DFT results

compound	symmetry	case	functional	remark	result	measured
TlBaMoF6	P-31c	-	HSE06	-	computed band gap 2.81 eV	-
ferroelectric LiNbO3	-	+1.2% uniaxial strain along [0001]	PET-OMat-S (machine-learned potential)	-	mean lattice thermal conductivity at 300 K 3.287 W/(m K); lattice thermal conductivity across the c axis at 300 K 3.038 W/(m K); lattice thermal conductivity along the c axis at 300 K 3.787 W/(m K); mean lattice thermal conductivity at 300 K with a single isotope of each element 3.291 W/(m K)	unstrained LiNbO3 (R3c): thermal conductivity = 4.18 W/(m K), thermal conductivity = 4.5 W/(m K) (single crystal, in the basal plane, 300 K), thermal conductivity = 4.4 W/(m K) (single crystal, along c, 300 K)
Ni(NO3)2	No. 31	-	r2SCAN+U	-	volume 12.9 Å³/atom	Ni(NO3)2 (Pa-3): volume = 10.85 Å³/atom (diffraction)
AcCmN2	No. 166	-	r2SCAN	-	sunlight absorbed by an opaque piece 73 %; daylight through a 10 nm film 59 %; width of hyperbolic range 0.00 eV; mean interband ε2 from 800 to 2500 nm 7.2	-
intermetallic OsGa3	No. 136	Os vacancy (VOs), in the growth that favours it most	r2SCAN with HSE06 band edges	-	formation energy with Fermi level in mid gap 2.16 eV	-
chromium oxide (Cr2O3)	No. 167	-	r2SCAN+U	-	quadrupole coupling size (O) 2.48 MHz; highest NQR line (O) 0.725 MHz	-
Ca2ScTaO6	P21/c	-	r2SCANh	-	computed least direct gap 5.24 eV; computed band gap with spin-orbit coupling 5.17 eV; density 5.51 g/cm³; energy above competing phases -32 meV/atom	-
Cs2TlIBr2	I4/mmm	-	r2SCAN+SOC	-	valence spin splitting 0.00 meV; valence spin splitting coefficient α 0.00 eV Å; conduction spin splitting 0.00 meV; conduction spin splitting coefficient α 0.00 eV Å	-
intermetallic NiPd6Zn2	No. 136	-	r2SCAN	-	net magnetic moment 0.14 μB/atom	-
lithium lead oxide (Li8PbO6)	No. 148	interstitial H atom (H(i))	DD-RSH-CAM	further charges may be stable	transition level above valence band (+1/-1) 4.56 eV; transition level below conduction band (+1/-1) 1.29 eV	-
P-62m Pd2Si(0001) on P-3m1 MgO2H2(0001)	-	-	r2SCAN+rVV10	this method failed a lab check: work of separation	work of separation 0.47 J/m²	-
magnesium zinc chromium nitride (MgZn2CrN4)	No. 31	at 600 K	r2SCAN	-	median free path (heat carriers) 93 nm; median speed (heat carriers) 3.5 km/s; median lifetime (heat carriers) 25 ps	-
AgCuCdGeSe4	No. 82	Ge vacancy (VGe)	r2SCAN+rVV10 with HSE06 band edges	-	unpaired electrons (charge -1) 3; unpaired electrons (charge -2) 2	-
NiRh6Al5	Cmmm	-	r2SCAN	-	shear modulus 113 GPa; Young's modulus 289 GPa; Poisson ratio 0.28; density 8.58 g/cm³; hydrostatic bulk modulus 215 GPa; universal anisotropy index 0.09	-
BaLuAgSe3	Cmcm	-	r2SCAN	-	lowest optical phonon at the zone centre (negative if imaginary) 44.23 cm⁻¹	-
BaGeS2	P21/c	-	r2SCAN+rVV10	-	hole mass (at 3° from the normal to the ab plane) 1.2 m_e; hole mass (at 3° from a) 1.5 m_e; hole mass (along b) 2.5 m_e	-
intermetallic Y3RhAg	No. 12	-	r2SCAN	-	mean Bader charge (Y) 1.38 e; mean Bader charge (Rh) -2.41 e; mean Bader charge (Ag) -1.74 e	-
lutetium gallium selenide (LuGaSe2)	No. 166	-	r2SCAN+rVV10	-	formation energy -1.34 eV/atom	-
rhodium platinum antimonide (RhPt3Sb4)	No. 10	-	r2SCAN	-	elastic constant (C11) 251 GPa; elastic constant (C12) 100 GPa; elastic constant (C13) 102 GPa; elastic constant (C22) 190 GPa; elastic constant (C23) 122 GPa; elastic constant (C33) 188 GPa	-
intermetallic Zr3Co2Rh	No. 123	-	r2SCAN	-	mean interband ε2 from 800 to 2500 nm 31	-
Ca3Cu4Si2	C2/m	-	r2SCAN	-	field gradient Vzz (Si) -0.72 ×10²¹ V/m²; field gradient's asymmetry (Si) 0.22	-
Pu2Pt2Sn	P4/mbm	-	PBEsol	without LO-TO splitting	highest zone-center phonon frequency 144 cm-1	-
Nb2O2IBr3	No. 1	+3% uniaxial strain along [010], other dimensions held	CHGNet 0.3.0+D3(BJ) (machine-learned potential)	-	lowest optical phonon at the zone centre (negative if imaginary) 31.07 cm⁻¹	-
zirconium titanium nickel antimonide (Zr2TiNi4Sb4)	No. 121	-	r2SCAN	-	powder d 92.0 pm/V; largest d with pump and harmonic polarised alike 126 pm/V; Miller ratio 0.016 pm/V	-